Calculated properties

Tl9Ir4Nd11 in #65 by r2SCAN meta-GGA -> volume 26.8 Å³/atom
Mg2HfIr2 in I4/mmm by r2SCAN meta-GGA -> volume 16.9 Å³/atom
ZnCd2PbSe4 in #1, 58% unlike-species pairs, P1 ordering by r2SCAN meta-GGA -> volume 27.9 Å³/atom
NaTl3Nb4O17P2 in #40 by r2SCAN meta-GGA -> volume 14.4 Å³/atom; vs measured: volume 14.33 Å³/atom (293 K, diffraction)
Ga2CdSe4 in #111 by HISS -> volume 25.8 Å³/atom; vs measured: Ga2CdSe4 (I-4): volume 25.28 Å³/atom (diffraction)
Hf8C3P2N3 in #164 by r2SCAN meta-GGA -> volume 13.4 Å³/atom
Cu2ScAlO2Te2 in #99 by r2SCAN meta-GGA -> volume 16.2 Å³/atom
Ca2HfZrO6 in R3 by r2SCAN meta-GGA -> volume 13.6 Å³/atom
C10H6AgNO2 in #2 by r2SCAN+rVV10 -> volume 10.0 Å³/atom
Rb2LiAlF6 in P-3m1 by DFT (PBEsol) -> volume 14.7 Å³/atom
V2TiO4 in #227 by r2SCAN+U -> volume 11.1 Å³/atom
CuNiSi2 in #111 by r2SCAN meta-GGA -> volume 12.6 Å³/atom
rhombohedral CrCl3 in R-3 by r2SCAN+U+rVV10 -> volume 22.2 Å³/atom; vs measured: CrCl3 (P3212): volume 22.60 Å³/atom (diffraction)
gamma-N, at p = 1 GPa by CHGNet 0.3.0+D3(BJ) (machine-learned potential) (remark: doubtful: it relaxed to a cell whose proportions differ from the given one's by over 8%) -> volume 17.2 Å³/atom
Ca3Ga2GeSi in Imm2 by r2SCAN meta-GGA -> volume 23.8 Å³/atom
W2B in #140 by DFT-LDA -> volume 11.9 Å³/atom; vs measured: volume 12.26 Å³/atom (diffraction)